Computed values

crystal & symmetry & system & theory & remark & result & experimental value \\
\hline
BaPd$_{4}$In$_{4}$ & #87 & - & r2SCAN & - & unscreened free-carrier plasma energy ħω_p 4.61 eV; minimum unscreened ħω_p over polarizations 3.80 eV; energy of the lowest-lying plasmon 9.67 eV; quasi-static Q$_{LSPR}$ (−ε$_{1}$/ε$_{2}$) at 633 nm 0.61; opaque-surface solar absorptance α$_{sol}$ 39 %; visible light transmittance of a 10 nm film 47 % & - \\
Ba$_{3}$W$_{2}$O$_{9}$ & #166 & at p = 1.5 GPa & MGGAC & - & computed E$_{gap}$ 3.4 eV & - \\
Li$_{6}$Ir$_{2}$O$_{7}$ & #2 & - & r2SCAN & - & conduction-band effective mass 4.20 m₀ & - \\
Ba$_{3}$Bi$_{2}$(PO$_{4}$)$_{4}$ & #15 & - & r2SCAN & - & computed smallest direct gap including spin–orbit coupling (SOC) 3.76 eV & - \\
Cd$_{3}$Zn$_{3}$S$_{5}$Te & #156 & - & r2SCAN & - & wavenumber of the lowest-lying optical phonon at the Brillouin zone centre (negative if imaginary) 18.64 cm⁻¹ & - \\
LiTlCe$_{2}$Br$_{8}$ & #10 & - & r2SCAN+U shifted to the HSE06 gap & - & refractive index n (λ → ∞) 1.79; high-frequency relative permittivity 3.20; real refractive index (589 nm) 1.82; long-wavelength refractive-index anisotropy 0.074; birefringence Δn at 589 nm 0.082; Abbe no. 32 & - \\
Co$_{2}$Al & #194 & fixed Pd$_{2}$Al cell & PBEsol & - & average DOS within approximately ±0.2 eV of the Fermi level 2.086 states/eV per atom; DOS spin polarization near E$_{F}$ -77.66 %; maximum site-projected spin moment 1.686 Bohr magnetons & - \\
NbHf$_{2}$O$_{6}$ & #136 & - & r2SCAN & - & formation energy from the elements -3.5 eV atom⁻¹ & - \\
Sr$_{2}$ZnGa$_{7}$ & #115 & - & r2SCAN & - & average interband dielectric loss factor ε″ over the 800–2500 nm band 23 & - \\
TlInVBr$_{6}$ & #163 & - & r2SCAN+U+rVV10 shifted to the HSE06 gap & - & refractive index n (λ → ∞) 2.00; high-frequency relative permittivity 3.99; real refractive index (589 nm) 2.09; long-wavelength refractive-index anisotropy 0.028; birefringence Δn at 589 nm 0.063; E$_{onset}$ (direct absorption, α = 1/μm) 2.67 eV & - \\
ordered Ga$_{0.5}$Al$_{0.5}$P$_{0.75}$Sb$_{0.25}$ & #38 & - & PET-MAD-S 1.6 (machine-learned potential) & - & wavenumber of the lowest-lying optical phonon at the Brillouin zone centre (negative if imaginary) 54.04 cm⁻¹; directionally averaged lattice thermal conductivity κ$_{L}$ at 300 K 24.00 W/(m·K); isotopically pure lattice thermal conductivity κ$_{pure}$ at 300 K, averaged over x, y and z 24.58 W/(m·K) & - \\
lithium hydroxide & #129 & - & r2SCAN+rVV10 & - & modulus of rigidity (G) 12.2 GPa; Young's modulus 31.6 GPa; transverse contraction ratio 0.29; density 1.56 g cm⁻³; bulk modulus of elasticity 21.7 GPa; universal anisotropy index A^U 11 & density = 1.46 g/cm³, bulk modulus = 11.4 GPa (neutron powder diffraction) \\
MoNiPt & Pmmn & - & r2SCAN & - & atomic volume 14 Å³/atom & - \\
ScZrCSe & #186 & - & r2SCAN & - & computed E$_{gap}$ 0.0 eV & - \\
(100)-oriented Sc$_{4}$GeO$_{8}$ surface & #12 & 10.1-Å-thick slab & HSE06 & - & computed E$_{gap}$ 5.7 eV & - \\
Ti3Ni2Rh & P2/m & - & r2SCAN & metallic, and in good metals electrons carry most of the heat & bulk modulus divided by modulus of rigidity 3.41; longitudinal wave speed c$_{L}$ 5.81 km/s; transverse speed of sound 2.67 km/s; average sound velocity 3.01 km/s; Debye characteristic temperature 373 K; κ$_{min}$ 1.1 W/(m·K) & - \\
Fe$_{28}$Ga$_{5}$Te$_{8}$ & #83 & - & r2SCAN & - & formation energy from the elements 0.0 eV atom⁻¹ & - \\
Y$_{3}$GaN$_{2}$ & #194 & - & r2SCAN & - & ρλ product along the least favorable axis 152 ×10⁻¹⁶ Ω m² & - \\
ZnSnSSe & #186 & biaxial ε$_{∥}$ = -0.5%, (0001) plane & GLLB-SC & - & directionally averaged hole effective mass (harmonic mean) 0.644 m₀ & - \\
MgZn$_{2}$Te$_{3}$ & #9 & - & r2SCAN+rVV10 & - & atomic volume 30 Å³/atom & - \\
Ag$_{7}$S$_{2}$ClF$_{2}$ & #44 & - & r2SCAN & - & electric field gradient (EFG) V$_{zz}$ at sulfur nuclei -2.92 ×10²¹ V/m²; EFG asymmetry parameter η at the S site 0.18; S quadrupolar coupling magnitude 4.91 MHz; highest S NQR frequency 2.47 MHz; electric field gradient (EFG) V$_{zz}$ at chlorine nuclei 0.81 ×10²¹ V/m²; EFG asymmetry parameter η at the Cl site 0.19 & - \\
Ni$_{9}$O$_{10}$ & #2 & at T = 300 K & r2SCAN+U & - & phonon frequency below which 50% of the heat is carried for a grain size of 100 nm 106 cm⁻¹; phonon frequency below which 90% of the heat is carried for a grain size of 100 nm 224 cm⁻¹ & - \\
zinc bromide & #142 & Mn substitutional on Zn, defect formation energy minimized over growth conditions & r2SCAN+rVV10 with HSE06 band edges & further charges may be stable & formation energy (charge -1, Fermi level at VBM) 4.64 eV; formation energy (charge -2, Fermi level at VBM) 9.02 eV & - \\
InSn$_{2}$Te$_{3}$ & #164 & - & r2SCAN+rVV10 & metallic, and in good metals electrons carry most of the heat & bulk modulus divided by modulus of rigidity 2.22; longitudinal wave speed c$_{L}$ 3.38 km/s; transverse speed of sound 1.79 km/s; average sound velocity 2.01 km/s; Debye characteristic temperature 190 K; κ$_{min}$ 0.39 W/(m·K) & - \\
La$_{2}$ScGa$_{2}$ & #12 & - & r2SCAN & - & μ$_{0M}$ 0.033 T; spin polarization ratio at the Fermi level 20 % & - \\
CaYIn$_{6}$ & #123 & - & r2SCAN & - & atomic volume 25 Å³/atom & - \\
half-Heusler YNiSb & - & r²SCAN-relaxed geometry & DD-RSH-CAM & - & computed direct band gap 1.30 eV & - \\
La$_{2}$RuAgIn & #11 & - & r2SCAN & - & spectral width of the hyperbolic regime 0.00 eV; average interband dielectric loss factor ε″ over the 800–2500 nm band 40 & - \\
red lead & #55 & CB electrons & r2SCAN + SOC & - & maximum S²σ/τ at 300 K 5.9 ×10¹⁰ W/(m K² s); maximum S²σ/τ at 600 K 16 ×10¹⁰ W/(m K² s); maximum S²σ/τ at 900 K 26 ×10¹⁰ W/(m K² s) & - \\
Sc$_{3}$O$_{2}$S$_{2}$ & #12 & - & r2SCAN & - & formation energy from the elements -2.9 eV atom⁻¹ & - \\
orthorhombic sodium perchlorate & #63 & - & r2SCAN & - & dE_g/dP 109 meV/GPa; computed derivative of the band gap with respect to ln V -2.82 eV; computed hydrostatic deformation potential of the lowest direct gap (dE/d ln V) -3.63 eV; bulk modulus of elasticity 25.9 GPa & - \\
AcGeRuO$_{6}$ & #163 & - & r2SCAN & - & electric field gradient (EFG) V$_{zz}$ at actinium nuclei -29.7 ×10²¹ V/m²; EFG asymmetry parameter η at the Ac site 0.01; electric field gradient (EFG) V$_{zz}$ at germanium nuclei 0.69 ×10²¹ V/m²; EFG asymmetry parameter η at the Ge site 0.21; Ge quadrupolar coupling magnitude 3.29 MHz; highest Ge NQR frequency 0.546 MHz & - \\